crystal; symmetry; case; measured; theory; mean atomic volume [Å^3/atom]
Ni4AlSi; No. 31; -; -; DFT (r2SCAN); 10.9
Y2S3 (diyttrium trisulfide); No. 167; -; Y2S3 (P21/m): volume 23.57 Å³/atom (293 K, diffraction); r²SCAN+rVV10; 25.1
Cd2HgS2Se; I-4m2; -; -; DFT (PBEsol); 26.2
Heusler MnPd2Al; -; -; -; DFT (PBEsol); 14.1
RbSrBi; No. 62; -; -; r²SCAN+rVV10; 43.2
Be2HBO3F2; No. 1; -; -; hybrid DFT (HSE06); 10.3
H5IO3; No. 33; -; -; r²SCAN+D4; 14.3
BaPbSb; No. 166; -; -; r²SCAN+rVV10; 42.7
AgMnPdF5; Pm; -; -; r²SCAN+U; 14.7
B2 cobalt monoaluminide; -; at 15 GPa; -; vdW-DF-cx; 10.6
CuAu-ordered In0.5Ga0.5P; -; -; -; DFT (PBEsol); 22.6
Pt8In2Po; No. 123; -; -; DFT (r2SCAN); 17.7
Bi2SSeTe; No. 160; +0.5% biaxial strain in the (0001) plane; -; SevenNet-l3i5+D3(BJ) (machine-learned potential); 28.8
CsPbBr3; P63/mmc; -; CsPbBr3 (Pnma): volume 39.66 Å³/atom (293 K, diffraction); r²SCAN+rVV10; 38.8
double perovskite Ba2CdWO6; -; -; -; PET-OMAD-S+D3(BJ) (machine-learned potential); 14.2
ordered Ta0.5Nb0.5P; No. 8; -; -; PET-OMAD-S (machine-learned potential); 15.5
MnNi3N; No. 123; -; -; DFT (r2SCAN); 10.6
TiRu3; No. 221; -; -; DFT (r2SCAN); 14.0
zinc-blende beryllium selenide; No. 216; -1.5% uniaxial strain along [111]; -; DFT-LDA; 16.3
LiC; No. 71; -; volume 11.99 Å³/atom (diffraction); DFT (PBEsol); 11.4
BaMgBiCl; No. 129; -; -; r²SCAN+rVV10; 31.0
β-NaFeO2-type lithium selenoindate; -; -; -; DFT (r2SCAN); 26.4
SrCaNH; R3m; -; -; DFT (r2SCAN); 17.8
KCdSb; No. 198; -; -; DFT (r2SCAN); 36.5